Simulation summary

DFT (r2SCAN) predicts that Ga₃Zr₈Si₅Te₈ (space group Pm) has a bulk modulus of 40 GPa.
DFT (r2SCAN) predicts that MgAu2 (space group Cmcm) has a unscreened plasma energy of free electrons of 7.08 eV, a least unscreened plasma energy over polarisations of 6.56 eV, a plasmonic quality −ε1/ε2 at 633 nm of 1.5, a sunlight absorbed by an opaque piece of 23 %, a daylight through a 10 nm film of 32 % and a width of hyperbolic range of 0.00 eV.
r2SCAN+rVV10 gives CaSn(H₂PO₂)₆ (space group R-3) a rms displacement along one axis at 298 K (Ca) of 0.140 Å, a rms displacement along one axis at 298 K (Sn) of 0.117 Å, a rms displacement along one axis at 298 K (H) of 0.227 Å, a rms displacement along one axis at 298 K (P) of 0.138 Å and a rms displacement along one axis at 298 K (O) of 0.170 Å.
r2SCAN+rVV10 gives C₃₂H₂₈N₆NiO₄ (space group P-1) a magnetisation of 0.035 T.
r2SCAN+rVV10 gives Tl₂AgTaS₄ (space group P2₁/c) a calculated least direct gap with spin-orbit coupling of 2.21 eV.
r2SCAN+SOC predicts that Cd₂Si₂PSb₂As (space group C2) has a hole mass (harmonic mean over directions) of 0.131 m_e and an energy of mixing from Cd2Si2PAs3 and Cd2Si2PSb3 in the C2 structure of 24.16 meV/atom.
When PuAu2Si2 (I4/mmm) is measured, the volume is 18.42 Å³/atom (diffraction). DFT (r2SCAN) gives PuAu₂Si₂ (space group I4/mmm) a volume of 18.7 Å³ per atom.
DFT (r2SCAN) gives La₃Ag₄Zn₂As₆ (space group P31m) a formation energy of -0.78 eV per atom.
r2SCAN+rVV10 predicts that C₁₄H₁₀ClNO₆ (space group P-1) has an electron density of states mass of 5.4 m_e, an effective density of conduction states at 300 K of 3.1e+20 per cm³, a distance to the next conduction band of 0.06 eV, a hole mass of 8.3 m_e, a hole density of states mass of 6.6 m_e and an effective density of valence states at 300 K of 4.3e+20 per cm³.
DFT (r2SCAN) predicts that Y₂MgRh₅B₂ (space group P4/mbm) has a resistivity times mean free path along worst axis of 21.9 ×10⁻¹⁶ Ω m².
DFT (LDA) predicts that an As_O center (4-fold site) in orthorhombic calcium zirconate (space group Pnma) (sublattice concentration 1/24) has a calculated widest gap near the Fermi level of 1.946 eV and a calculated gap between filled and empty levels of 0.373 eV.
r2SCAN+rVV10 gives BaSr₂CaSb₂O (space group I4mm) an elastic constant (C11) of 86.7 GPa, an elastic constant (C12) of 22.7 GPa, an elastic constant (C13) of 23.2 GPa, an elastic constant (C33) of 52.2 GPa, an elastic constant (C44) of 21.3 GPa and an elastic constant (C66) of 35.6 GPa.
DFT-PBEsol predicts that KSeO4 (space group P-1) (+1.5% uniaxial strain along [100]) has a calculated band gap of 3.14 eV.
r2SCAN+rVV10 gives Ta₄MoSSe₉ (space group R3m) (ε_biax = -1.2% in the (0001) plane) a calculated band gap of 0.00 eV.
DFT-PBEsol predicts that Sr₃InO (space group Pm-3m) has a density of states within about 0.2 eV of the Fermi level of 0.963 states/eV per atom.
PET-OMAD-S (machine-learned potential) predicts that CuIn₂Sn₂ (space group C2/c) has a shear modulus (Hill average) of 16.12 GPa, a Young's modulus (Hill average) of 43.81 GPa, a Poisson's ratio (Hill average) of 0.359, a longitudinal speed of sound in a polycrystal of 3.086 km/s, a transverse speed of sound in a polycrystal of 1.448 km/s and an elastic Debye temperature of 170.8 K.
r2SCAN+rVV10 predicts that Rb₂UPuS₄ (space group P2/m) has a plasma frequency of 0.60 eV, a rms Fermi velocity of 1.06 ×10⁵ m/s, a lowest plasma frequency of 0.06 eV and a highest plasma frequency of 0.92 eV.
DFT (r2SCAN) gives La₄MgZn₂Ga (space group R-3m) an absorption of a small sphere in water (400 to 700 nm) of 18 μm²/μm³ and an absorption of a small sphere in water (700 to 1350 nm) of 4.8 μm²/μm³.
DFT (r2SCAN) gives PuRuSb (space group P-62m) a field gradient Vzz (Sb) of 8.00 ×10²¹ V/m², a field gradient's asymmetry (Sb) of 0.18, a quadrupole coupling size (Sb) of 105 MHz and a highest NQR line (Sb) of 31.3 MHz.
DFT (r2SCAN) predicts that μ-W₆Fe₇ has a density of 14.42 g/cm³, an energy above competing phases of 129 meV/atom, a cohesive energy of 6.06 eV/atom and a states at Fermi level of 0.90 per eV per atom.
r2SCAN+U predicts that Sr₆NiRu₂O₁₂ (space group C2/m) (at a temperature of 300 K) has a cubic forces at classical thermal displacements percent of harmonic of 15 and a four phonon percent of heat carrying phonons scattering of 15.
DFT (r2SCAN) predicts that La₃Ni₃Ge₂ (space group Cmcm) has a states at the Fermi level of 0.63 per eV per atom.
RPA@r2SCAN gives ScPd₂Sb (space group Fm-3m) a formation energy of -0.90 eV per atom.
r2SCAN + spin-orbit coupling predicts that Ag2In2SiSe6 (space group Cc) (remark: The undoped crystal's own electrons and holes change the coefficient by 10 μV/K or more up to 10¹⁸ per cm³ at 900 K, and the second set's often at heavier doping and lower temperature too. Those values hang on the gap, and on giving electrons and holes the same relaxation time. r2SCAN usually makes a gap too narrow. HSE06 gives these bands a gap of 1.41 eV) has a undoped conductivity over relaxation time (600 K) of 0.00086 ×10¹⁸ per Ω m s and a undoped conductivity over relaxation time (900 K) of 0.029 ×10¹⁸ per Ω m s.